DFT results

r2SCAN+rVV10 gives the B2 TiRe (100)/β-W (100) interface a work of separation of 6.42 J m⁻², a shortest film–substrate distance of 2.52 Å and a work function difference (TiRe minus W) of -0.454 eV.

DFT-r2SCAN gives calcium magnesium disilicate diopside a Pugh's ratio B/G of 1.57, a longitudinal wave velocity of 8.08 km/s, a sound velocity vT (shear mode) of 4.74 km/s, a mean sound speed of 5.26 km/s, a Debye temperature (ΘD) of 704 K and a κ_min of 2.0 W m⁻¹ K⁻¹. When it is measured, the longitudinal speed of sound is 8 km/s (diopside, single crystal, average over directions, extrapolated from high pressure to atmospheric, natural crystal, ultrasonic pulse), the transverse speed of sound is 4.39 km/s (diopside), the mean speed of sound is 4.989 km/s (measured elastic constants) and the Debye temperature is 668 K (single crystal, from elastic constants, mean sound speed from measured single-crystal elastic constants).

r2SCAN+U gives Li2NiO3 (C2/m) (at 600 K) a 50% quantile of the κL-weighted phonon frequency distribution for a 100 nm grain size of 145 cm⁻¹ and a 90% quantile of the κL-weighted phonon frequency distribution for a 100 nm grain size of 397 cm⁻¹.

DFT-r2SCAN predicts that vanadium dissolved at low concentration in ScHf4N5 (I4/m) (remark: it replaces Hf; with a chemical potential of -2.08 eV for the replaced atom) has an enthalpy of solution from the pure element of -0.92 eV.

DFT-r2SCAN gives Cu15Al4Si (P4/mmm) a Cu 3d PDOS at EF (states/eV/Cu atom) of 0.084, an Al 3p PDOS at EF (states/eV/Al atom) of 0.47 and a Si 3p PDOS at EF (states/eV/Si atom) of 0.46.

DFT-r2SCAN predicts that CaSn(CO3)2 (R-3) has a Pugh's ratio B/G of 3.10, a longitudinal wave velocity of 5.59 km/s, a sound velocity vT (shear mode) of 2.66 km/s, a mean sound speed of 2.99 km/s, a Debye temperature (ΘD) of 377 K and a κ_min of 1.1 W m⁻¹ K⁻¹.

DFT-HSE06 predicts that Na3AmI6 (C2) has a theoretical VBM–CBM gap of 1.78 eV.

DFT-r2SCAN predicts that Ni5Ir3 (Cmmm) has a total DOS at the Fermi energy calculated with SOC of 1.24 per eV per atom and a cohesion energy calculated with SO coupling of 5.21 eV/atom.

DFT-r2SCAN gives DyZn5 (P6/mmm) an average imaginary part of the interband relative permittivity (800–2500 nm) of 21.

DFT-HSE06 predicts that the point defect Ag(i) in a-La0.2Al0.2O0.6 (mean of the individual site values) (remark: this method missed its lab check; a learned potential made the glass; often inside a band) has a vertical CTL (+2 → +3) vs. VBM of -0.54 eV and a vertical (Franck–Condon) +2 → +3 transition level below the CBM of 5.82 eV.

r2SCAN+rVV10 predicts that Ba4In2Te2Se5 (P4/mbm) (300 K) has a κL,a of 1.0 W m⁻¹ K⁻¹, a lattice thermal conductivity along the b axis of 1.0 W m⁻¹ K⁻¹ and a c-axis lattice thermal conductivity of 0.99 W m⁻¹ K⁻¹.

DD-RSH-CAM gives the point defect La(Ba) in BaSm2PtO5 (P4/mbm) (remark: 4f levels left out) a trap level Et − Ev (+1/−1) of 3.35 eV and a trap depth Ec − Et (+1/−1) of 1.50 eV.